First-principles data

Calculations on AuF6Li (space group R-3, #148) with DFT (r2SCAN) yield a phonon cutoff frequency of 670 1/cm, a frequency of the highest longitudinal optical (LO) mode at the Γ point of 669 1/cm, a ⟨ωph⟩ of 309 1/cm, a Debye temperature from the first moment of the phonon density of states of 593 K, a largest gap in the vibrational density of states (VDOS) of 204 1/cm and a zero-point energy of 57.5 meV atom⁻¹.
Calculations on northupite (C2ClMgNa3O6) with DFT (r2SCAN) yield a phonon cutoff frequency of 1572 1/cm, a ⟨ωph⟩ of 470 1/cm, a Debye temperature from the first moment of the phonon density of states of 902 K, a largest gap in the vibrational density of states (VDOS) of 311 1/cm, a zero-point energy of 87.4 meV atom⁻¹ and a constant-volume specific heat capacity at 298 K of 0.910 kJ/(kg K).
With r2SCAN+rVV10, we obtain for GaTe (space group C2/m, #12) (remark: may be too low, without LO-TO splitting) a phonon cutoff frequency of 286 1/cm.
With DFT (r2SCAN), we obtain for BaW2TeO9 (space group P21) a phonon cutoff frequency of 956 1/cm, a frequency of the highest longitudinal optical (LO) mode at the Γ point of 954 1/cm, a ⟨ωph⟩ of 366 1/cm, a Debye temperature from the first moment of the phonon density of states of 702 K, a largest gap in the vibrational density of states (VDOS) of 69 1/cm and a zero-point energy of 68.0 meV atom⁻¹.
With r2SCAN+rVV10, we obtain for WCl6 (space group P-3m1) a phonon cutoff frequency of 410 1/cm, a ⟨ωph⟩ of 188 1/cm, a Debye temperature from the first moment of the phonon density of states of 360 K, a largest gap in the vibrational density of states (VDOS) of 109 1/cm, a zero-point energy of 34.9 meV atom⁻¹ and a constant-volume specific heat capacity at 298 K of 0.403 kJ/(kg K).
Calculations on AsHO5Te (space group P2_1/c, #14) with r2SCAN+rVV10 yield a phonon cutoff frequency of 2938 1/cm, a frequency of the highest longitudinal optical (LO) mode at the Γ point of 2937 1/cm, a ⟨ωph⟩ of 535 1/cm, a Debye temperature from the first moment of the phonon density of states of 1026 K, a largest gap in the vibrational density of states (VDOS) of 1636 1/cm and a zero-point energy of 99.5 meV atom⁻¹.
Calculations on AgBaO6Se2 (space group C2/c, #15) with DFT (r2SCAN) (remark: has imaginary modes; may be too low, without LO-TO splitting) yield a phonon cutoff frequency of 856 1/cm.
Calculations on MgSrTe2 (space group Pnma, #62) with r2SCAN+rVV10 yield a phonon cutoff frequency of 309 1/cm, a ⟨ωph⟩ of 122 1/cm, a Debye temperature from the first moment of the phonon density of states of 234 K, a largest gap in the vibrational density of states (VDOS) of 13 1/cm, a zero-point energy of 22.7 meV atom⁻¹ and a constant-volume specific heat capacity at 298 K of 0.262 kJ/(kg K).
Calculations on Al3O6Y (space group C2/c, #15) with DFT (r2SCAN) yield a phonon cutoff frequency of 942 1/cm, a frequency of the highest longitudinal optical (LO) mode at the Γ point of 930 1/cm, a ⟨ωph⟩ of 454 1/cm, a Debye temperature from the first moment of the phonon density of states of 871 K, a largest gap in the vibrational density of states (VDOS) of 37 1/cm and a zero-point energy of 84.4 meV atom⁻¹.
With DFT (r2SCAN), we obtain for theta-Al2O3 (space group C2/m) a phonon cutoff frequency of 960 1/cm, a frequency of the highest longitudinal optical (LO) mode at the Γ point of 960 1/cm, a ⟨ωph⟩ of 499 1/cm, a Debye temperature from the first moment of the phonon density of states of 958 K, a largest gap in the vibrational density of states (VDOS) of 0 1/cm and a zero-point energy of 92.9 meV atom⁻¹. Experimentally, Al2O3 (phase not stated) has a Debye temperature of 923 K (approximate).
Calculations on GdH2NO5 (space group P2_1, #4) with r2SCAN+rVV10 yield a phonon cutoff frequency of 3738 1/cm, a frequency of the highest longitudinal optical (LO) mode at the Γ point of 3738 1/cm, a ⟨ωph⟩ of 743 1/cm, a Debye temperature from the first moment of the phonon density of states of 1425 K, a largest gap in the vibrational density of states (VDOS) of 2119 1/cm and a zero-point energy of 138.2 meV atom⁻¹.
With r2SCAN+rVV10, we obtain for AmKSe4 (space group P4/nbm, #125) a phonon cutoff frequency of 264 1/cm, a ⟨ωph⟩ of 120 1/cm, a Debye temperature from the first moment of the phonon density of states of 229 K, a largest gap in the vibrational density of states (VDOS) of 92 1/cm, a zero-point energy of 22.2 meV atom⁻¹ and a constant-volume specific heat capacity at 298 K of 0.242 kJ/(kg K).
With DFT (r2SCAN), we obtain for KOH·H2O (space group P2_1/c, #14) a phonon cutoff frequency of 3683 1/cm, a frequency of the highest longitudinal optical (LO) mode at the Γ point of 3683 1/cm, a ⟨ωph⟩ of 956 1/cm, a Debye temperature from the first moment of the phonon density of states of 1835 K, a largest gap in the vibrational density of states (VDOS) of 889 1/cm and a zero-point energy of 177.9 meV atom⁻¹.
Calculations on AlCrF6 (space group R-3) with r2SCAN+U yield a phonon cutoff frequency of 757 1/cm, a frequency of the highest longitudinal optical (LO) mode at the Γ point of 757 1/cm, a ⟨ωph⟩ of 362 1/cm, a Debye temperature from the first moment of the phonon density of states of 694 K, a largest gap in the vibrational density of states (VDOS) of 13 1/cm and a zero-point energy of 67.3 meV atom⁻¹.
Calculations on Hf2(CN2)N2 (space group P-3m1) with DFT (r2SCAN) yield a phonon cutoff frequency of 2238 1/cm, a frequency of the highest longitudinal optical (LO) mode at the Γ point of 2238 1/cm, a ⟨ωph⟩ of 494 1/cm, a Debye temperature from the first moment of the phonon density of states of 948 K, a largest gap in the vibrational density of states (VDOS) of 699 1/cm and a zero-point energy of 91.9 meV atom⁻¹.
With DFT (r2SCAN), we obtain for Ga3PdSr (space group Cmcm, #63) a phonon cutoff frequency of 218 1/cm, a ⟨ωph⟩ of 132 1/cm, a Debye temperature from the first moment of the phonon density of states of 253 K, a largest gap in the vibrational density of states (VDOS) of 8 1/cm, a zero-point energy of 24.5 meV atom⁻¹ and a constant-volume specific heat capacity at 298 K of 0.298 kJ/(kg K).
With DFT (r2SCAN), we obtain for O12P3Sb2 (space group R-3, #148) (remark: may be too low, without LO-TO splitting) a phonon cutoff frequency of 1206 1/cm.
Calculations on CoNiO6Y2 (space group P2_1/c, #14) with r2SCAN+U yield a phonon cutoff frequency of 659 1/cm, a frequency of the highest longitudinal optical (LO) mode at the Γ point of 659 1/cm, a ⟨ωph⟩ of 351 1/cm, a Debye temperature from the first moment of the phonon density of states of 674 K, a largest gap in the vibrational density of states (VDOS) of 0 1/cm and a zero-point energy of 65.3 meV atom⁻¹.
With r2SCAN+rVV10, we obtain for ZrCl4 (space group P2/c) a phonon cutoff frequency of 432 1/cm, a frequency of the highest longitudinal optical (LO) mode at the Γ point of 432 1/cm, a ⟨ωph⟩ of 177 1/cm, a Debye temperature from the first moment of the phonon density of states of 340 K, a largest gap in the vibrational density of states (VDOS) of 48 1/cm and a zero-point energy of 33.0 meV atom⁻¹.
Calculations on SnMoO2 (space group P2/c) with r2SCAN+U+rVV10 (remark: may be too low, without LO-TO splitting) yield a phonon cutoff frequency of 559 1/cm.
Calculations on 6R-Se2Ta (space group R3m, #160) with r2SCAN+rVV10 yield a phonon cutoff frequency of 272 1/cm, a ⟨ωph⟩ of 159 1/cm, a Debye temperature from the first moment of the phonon density of states of 305 K, a largest gap in the vibrational density of states (VDOS) of 27 1/cm and a zero-point energy of 29.6 meV atom⁻¹. Experimentally, Se2Ta (1T, commensurate CDW (star-of-David), triclinic AC stacking, P-1) has a Debye temperature of 206 K (single crystal, calorimetric, specific heat).
Calculations on Ag3F4 (space group P6_3/m, #176) with DFT (r2SCAN) (remark: may be too low, without LO-TO splitting) yield a phonon cutoff frequency of 345 1/cm.
Calculations on Ag4Cu3F10 (space group I4/mmm) with DFT (r2SCAN) (remark: has imaginary modes; may be too low, without LO-TO splitting) yield a phonon cutoff frequency of 489 1/cm.
With DFT (r2SCAN), we obtain for Ba2IrO4 (space group I41/acd) (remark: may be too low, without LO-TO splitting) a phonon cutoff frequency of 668 1/cm.
With DFT (r2SCAN), we obtain for CsTi3O(PO4)(P2O7)2 (space group Cm) a phonon cutoff frequency of 1267 1/cm and a frequency of the highest longitudinal optical (LO) mode at the Γ point of 1266 1/cm.
With r2SCAN+U, we obtain for ilmenite NiTiO3 (space group R-3) a phonon cutoff frequency of 767 1/cm, a frequency of the highest longitudinal optical (LO) mode at the Γ point of 762 1/cm, a ⟨ωph⟩ of 379 1/cm, a Debye temperature from the first moment of the phonon density of states of 726 K, a largest gap in the vibrational density of states (VDOS) of 0 1/cm and a zero-point energy of 70.4 meV atom⁻¹.
Calculations on SScSe (space group P2_1, #4) with DFT (r2SCAN) (remark: has imaginary modes; may be too low, without LO-TO splitting) yield a phonon cutoff frequency of 335 1/cm.
Calculations on O9Si3SrZr (space group P-6c2, #188) with DFT (r2SCAN) yield a phonon cutoff frequency of 1123 1/cm, a frequency of the highest longitudinal optical (LO) mode at the Γ point of 1123 1/cm, a ⟨ωph⟩ of 476 1/cm, a Debye temperature from the first moment of the phonon density of states of 914 K, a largest gap in the vibrational density of states (VDOS) of 99 1/cm and a zero-point energy of 88.6 meV atom⁻¹.
With r2SCAN+rVV10, we obtain for CaMg5Bi4 (space group P-3m1) a phonon cutoff frequency of 280 1/cm, a frequency of the highest longitudinal optical (LO) mode at the Γ point of 245 1/cm, a ⟨ωph⟩ of 138 1/cm, a Debye temperature from the first moment of the phonon density of states of 266 K, a largest gap in the vibrational density of states (VDOS) of 0 1/cm and a zero-point energy of 25.7 meV atom⁻¹.
With r2SCAN+rVV10, we obtain for Fe2RbSe3 (space group Cmcm, #63) a phonon cutoff frequency of 319 1/cm, a ⟨ωph⟩ of 148 1/cm, a Debye temperature from the first moment of the phonon density of states of 285 K, a largest gap in the vibrational density of states (VDOS) of 0 1/cm, a zero-point energy of 27.6 meV atom⁻¹ and a constant-volume specific heat capacity at 298 K of 0.326 kJ/(kg K).
Calculations on In2S5Sn2 (space group C2/m, #12) with r2SCAN+rVV10 (remark: may be too low, without LO-TO splitting) yield a phonon cutoff frequency of 359 1/cm.
With DFT (r2SCAN), we obtain for N2SrZn2 (space group P-3m1, #164) a phonon cutoff frequency of 523 1/cm, a frequency of the highest longitudinal optical (LO) mode at the Γ point of 520 1/cm, a ⟨ωph⟩ of 263 1/cm, a Debye temperature from the first moment of the phonon density of states of 504 K, a largest gap in the vibrational density of states (VDOS) of 51 1/cm and a zero-point energy of 48.9 meV atom⁻¹.